VNCl4 (space group #2)
functional: r2SCAN+U+rVV10
elastic modulus c24: -0.5 GPa
elastic modulus c25: -2.4 GPa
elastic modulus c26: 7.1 GPa
elastic modulus c34: 1.0 GPa
elastic modulus c35: -1.2 GPa
elastic modulus c36: -0.6 GPa

Ba3SnO4 (space group #31), valence-band holes
functional: r2SCAN with spin–orbit coupling
absolute Seebeck coefficient S(T = 900 K) at doping level N = 1e+18 cm⁻³: 699 μV K⁻¹
absolute Seebeck coefficient S(T = 900 K) at doping level N = 1e+19 cm⁻³: 501 μV K⁻¹
absolute Seebeck coefficient S(T = 900 K) at doping level N = 1e+20 cm⁻³: 306 μV K⁻¹
absolute Seebeck coefficient S(T = 900 K) at doping level N = 1e+21 cm⁻³: 135 μV K⁻¹

LiBaAgGeS4 (space group #82)
functional: r²SCAN
ΔE_hull: 0.0 meV per atom
cohesive energy E_c: 3.97 eV/atom
density: 4.07 g/cm^3

Zn3Ga2Se6 (space group #146), uniaxially strained by +2% along [0001]
functional: LDA
strain energy per atom: 2.702 meV per atom
σ (uniaxial, tension positive): 2.069 GPa

SrCuScSe2S (space group Cmcm), F on Se's site
functional: DD-RSH-CAM
charge-state transition level (0/+1) referenced to the VBM: 1.99 eV
charge-state transition level (0/+1) under the CBM: 0.03 eV

KCaPu2Br8 (space group #10)
functional: r2SCAN+U
average partial charge on potassium by Bader partitioning: 0.85 e
average partial charge on calcium by Bader partitioning: 1.59 e
average partial charge on plutonium by Bader partitioning: 1.78 e
average partial charge on bromine by Bader partitioning: -0.75 e

V4Mn5Zn (space group #123)
functional: r²SCAN
plasma frequency: 3.22 eV
Fermi velocity v_F (rms): 3.41 ×10⁵ m/s
ρλ: 21.3 ×10⁻¹⁶ Ω m²
min. plasma freq.: 0.16 eV
maximum plasma energy ħω_p: 3.94 eV
product of resistivity and electron mean free path along the most favourable axis: 14.2 ×10⁻¹⁶ Ω m²

V2W (space group #227), (210) facet
functional: r²SCAN
work function φ: 3.91 eV

BeSiAsP (space group #9), carbon substituting for phosphorus, in the growth environment that most promotes this defect
functional: r2SCAN with HSE06 band edges
defect formation energy E^f for a mid-gap Fermi level: 1.54 eV

La2Sn2O7 (space group #227), neutral vacant oxygen site
functional: r²SCAN
vacancy-induced change in total magnetic moment: 0.00 Bohr magnetons

amorphous Sn71Ga21In8 oxide
functional: r2SCAN+rVV10
remark: a learned potential made the glass
glass-limit thermal conductivity at 300 K from Cahill's formula: 0.99 W m-1 K-1
high-temperature minimum thermal conductivity (Cahill model): 1.1 W m-1 K-1
longitudinal elastic wave speed: 5.44 km/s
shear-wave velocity V_S: 2.76 km/s

Cs3MnBr5 (space group #140)
functional: r2SCAN+U+rVV10 and HSE06
high-frequency dielectric constant: 2.82
ionic dielectric constant: 3.06
refraction index: 1.68
birefringence Δn: 0.005
normal-incidence reflectance below the band gap: 0.064
high-frequency polarizability α_∞: 31.1 Å³ per formula unit

Cs7TaO6 (space group Ibam)
functional: r2SCAN+rVV10
ΔE_hull: 0.0 meV per atom
cohesive energy E_c: 4.14 eV/atom
density: 5.27 g/cm^3
formation energy per atom including spin-orbit coupling: -1.936 eV/atom

YRh5SnP2 (space group P4/mmm)
functional: r²SCAN
5p orbital population per Sn atom (occupied states): 2.5
DOS-weighted average of E − E_F over occupied Sn 5p states: -4.09 eV
3p orbital population per P atom (occupied states): 3.4
DOS-weighted average of E − E_F over occupied P 3p states: -5.36 eV

Sr2Au4InAl3 (space group P-4m2)
functional: r²SCAN
5d orbital population per Au atom (occupied states): 9.6
DOS-weighted average of E − E_F over occupied Au 5d states: -5.19 eV
5s orbital population per In atom (occupied states): 1.3
DOS-weighted average of E − E_F over occupied In 5s states: -5.74 eV
5p orbital population per In atom (occupied states): 2.5
DOS-weighted average of E − E_F over occupied In 5p states: -2.98 eV

Al2TiBr8 (space group #15)
functional: r2SCAN+U+rVV10 and HSE06
frequency of the highest polar LO mode: 459 cm⁻¹

L11 PtCo
functional: PBEsol
volume per atom: 13.0 Å³/atom
experimental value: PtCo (P4/mmm): volume = 13.34 Å³/atom (diffraction)

Rb2AgPdF6 (space group #225)
functional: r²SCAN
imaginary part of the interband dielectric function at 0.5 eV: 7.8
imaginary part of the interband dielectric function at 0.75 eV: 1.1
imaginary part of the interband dielectric function at 1 eV: 0.84
imaginary part of the interband dielectric function at 1.25 eV: 1.4
imaginary part of the interband dielectric function at 1.5 eV: 1.1
imaginary part of the interband dielectric function at 2 eV: 0.36

C18H16O4S2 (space group #14), at 4 GPa
functional: M11
theoretical E_g (direct): 8.060 eV

Ba3Sr3Zn4 (space group Amm2)
functional: r²SCAN
ΔE_hull: 58 meV per atom
cohesive energy E_c: 1.85 eV/atom
density: 4.11 g/cm^3

ordered Hf1.5Zr0.5Ru (space group #123)
functional: r²SCAN
bare Drude plasma energy: 4.09 eV
lowest unscreened intraband plasma energy over electric-field directions: 3.35 eV
lowest plasmon energy: 13.57 eV
α_s (opaque sample): 43 %
light transmittance τ_v of a 10 nm layer: 21 %
spectral extent of optical hyperbolicity: 0.00 eV

CsAu2AsS4 (space group #23)
functional: r2SCAN+rVV10
formation enthalpy: -0.42 eV/atom

Cr3Si-type Mo3Al
functional: r²SCAN
DOS near E_F (about ±0.2 eV): 0.439 states/eV per atom

Cu2CdGeTe4 (110) [I-42m] grown on Ge4As2Te7 (0001) [R-3m]
functional: r2SCAN+rVV10
work of separation (WoS): 0.35 J m⁻²
shortest distance across the interface: 2.50 Å
interface dipole potential step ΔV: 0.36 eV